Simulation summary

Ca2ZrO4 [Pbam], Ca vacancy; r2SCAN with HSE06 band edges (remark: further charges may be stable); E_ZPL (electron capture, initial charge -1) 4.27 eV; Franck–Condon shift for electron capture at charge -1 1.19 eV; avg. phonon energy (e⁻ capture at q = -1) 52 meV; Huang–Rhys factor S (lower bound, electron capture, q = -1) 23.0; classical electron capture barrier ΔEb (initial charge -1) 1.98 eV; PL band maximum ħω_max for radiative capture of a CBM electron in charge state -1 3.07 eV
SrAl2Sb2O7 [R32]; r2SCAN meta-GGA; bulk elastic modulus 65 GPa
trigonal CdS4Se2Zn5 [P3m1], under +2.25% shear between [0001] and [11-20]; r2SCAN meta-GGA; lowest ω_opt(Γ) (< 0 if imaginary) 31.14 1/cm; average ε∞ 5.769; isotropically averaged refractive index n(λ → ∞) 2.402
Ta3AlC2(0001)/Ta2AlC(0001) interface; r2SCAN+rVV10; interface separation energy 6.99 J m⁻²; closest atomic contact across the interface 2.99 Å; work function difference (Ta3AlC2 minus Ta2AlC) -0.0652 eV
tetragonal LaOF [P4/nmm]; r2SCAN meta-GGA; average volume per atom 16.1 Å^3/atom; vs experiment: volume = 16.32 Å³/atom (diffraction)
monoclinic C16H9N3O2S2 [P21]; r2SCAN+rVV10; distance to the convex hull 367 meV per atom; cohesive energy per atom 5.27 eV/atom; ρ_calc 1.59 g cm⁻³
triclinic Ag2AuCl8Ir [P-1]; r2SCAN+rVV10; average volume per atom 22.5 Å^3/atom
CsS(011) on a CaBr2(110) substrate; r2SCAN+rVV10 with HSE06 band edges; valence band offset (CsS relative to CaBr2) 4.40 eV; conduction band offset (CsS relative to CaBr2) 1.22 eV
orthorhombic InLaMnSe3 [Cmcm]; r2SCAN+rVV10; energy separation to the next valence band of the same spin 0.08 eV
Ru2As3P [Pm]; HSE06 with spin–orbit coupling; intrinsic Seebeck coefficient at 600 K 306 μV/K; intrinsic Seebeck coefficient at 900 K 174 μV/K
Bi2WO6 [Aea2], (100) surface, ending in half a plane of O over O, Bi, W, Bi, O and 4 O, from the bulk band edges; r2SCAN meta-GGA; surface electron affinity (EA) 4.47 eV
monoclinic AlBiS3 [P21/c]; r2SCAN+rVV10; modulus of rigidity 19.5 GPa; E 47.6 GPa; ν 0.22; ρ_calc 4.67 g cm⁻³; bulk modulus B 26.1 GPa; AU 1.3
rhombohedral CaO6SnY2 [R3]; r2SCAN meta-GGA (remark: without LO-TO splitting); maximum zone-center phonon frequency (no LO-TO splitting) 602 1/cm
orthorhombic Sb2Si2Tm5 [Cmce], neutral missing thulium atom, Wyckoff position 4a at (0, 0, 0), Tm-rich limit; r2SCAN meta-GGA; energy of formation with atoms fixed at their unrelaxed positions 2.31 eV
rhombohedral GaHf2N [R3m]; r2SCAN meta-GGA; interband imaginary permittivity ε″ at 0.5 eV 30; interband imaginary permittivity ε″ at 0.75 eV 18; interband imaginary permittivity ε″ at 1 eV 21; interband imaginary permittivity ε″ at 1.25 eV 25; interband imaginary permittivity ε″ at 1.5 eV 25; interband imaginary permittivity ε″ at 2 eV 17
Y2Rh3CuGe4 [P-4m2]; HSE06 hybrid DFT; calculated bandgap energy 0.00 eV
orthorhombic GeSi(0 0 1) surface [Pnnm], 7.9 Å film with H-terminated surfaces; HSE06 hybrid DFT; calculated Eg^dir 1.881 eV; surface energy referenced to the bulk and molecular H2 0.186 J m⁻²
NbOF3 [Cmcm], holes; r2SCAN with spin–orbit coupling; maximum power factor per unit relaxation time (PF/τ) at room temperature 18 ×10¹⁰ W/(m K² s); maximum power factor per unit relaxation time (PF/τ) at 600 K 36 ×10¹⁰ W/(m K² s); maximum power factor per unit relaxation time (PF/τ) at 900 K 48 ×10¹⁰ W/(m K² s)
monoclinic Ba4CuO6Zn [C2/m]; r2SCAN meta-GGA (remark: doubtful: two programs disagree under PBEsol); average nearest-neighbour interatomic distance 2.187 Å
tetragonal In2Se2Te [I41md], holes; r2SCAN with spin–orbit coupling; S at carrier concentration 1e+18 cm⁻³ and T = 600 K 601 μV/K; S at carrier concentration 1e+19 cm⁻³ and T = 600 K 405 μV/K; S at carrier concentration 1e+20 cm⁻³ and T = 600 K 227 μV/K; S at carrier concentration 1e+21 cm⁻³ and T = 600 K 102 μV/K
Ge3O5 [Pmn21]; r2SCAN meta-GGA; E_f -1.65 eV/atom
monoclinic MgMn10N8 [C2/m]; r2SCAN meta-GGA; magnetization M 0.00 μB per atom
tetragonal Cu2La2O2STe [P4mm], substitutional magnesium impurity at the copper site; r2SCAN with HSE06 band edges (remark: further charges may be stable); 0–0 transition energy for hole capture starting from charge state -1 1.86 eV; Franck-Condon shift dFC for capture of a hole by a center of charge -1 0.72 eV; mean energy of the phonons coupled to hole capture by a centre of charge -1 22 meV; lower limit of the Huang-Rhys parameter for hole capture at q = -1 32.4; classical hole capture barrier (q = -1) 0.45 eV; peak photon energy emitted if hole capture by the -1 charge state is radiative 1.14 eV
tetragonal Co2Ge2Tm [I4/mmm]; r2SCAN meta-GGA; total moment (4f moments not included) 0.00 μB per formula unit
monoclinic Au2Sn2Y [P21/m]; r2SCAN meta-GGA; Sn 5p PDOS per atom integrated over occupied states 2.8; Sn 5p-band center vs. EF (occupied states) -3.02 eV
rhombohedral CdInPSe [R3m]; r2SCAN+rVV10; VB1–VB2 splitting 0.00 eV
monoclinic AuO8PtS2 [C2/m]; r2SCAN meta-GGA; energy separation to the next valence band of the same spin 0.02 eV
monoclinic Cl6I2PaTl3 [C2/m]; r2SCAN+rVV10; I 5p PDOS per atom integrated over occupied states 5.3; occupied I 5p band center relative to the valence band maximum -0.86 eV; Cl 3p PDOS per atom integrated over occupied states 5.2; occupied Cl 3p band center relative to the valence band maximum -3.45 eV
trigonal B8LiN8 [P3m1]; r2SCAN+D4; energy per unit area required to peel a layer from the bulk 35.6 meV/Å²; exfoliation energy excluding the vdW contribution 19.1 meV/Å²
monoclinic Ru2Ta6Ti [C2/m]; r2SCAN meta-GGA; volume-specific absorption cross-section σ_abs/V of a small sphere in H₂O (400–700 nm) 11 μm²/μm³; volume-specific absorption cross-section σ_abs/V of a small sphere in H₂O (700–1350 nm) 3.9 μm²/μm³
NaLiBi2O6 [P21/c]; HSE06 hybrid DFT; E_f -1.07 eV/atom
orthorhombic Cu2MgS2Se2Si [Fmm2]; DFT (PBEsol) (remark: doubtful); static relative permittivity 10.0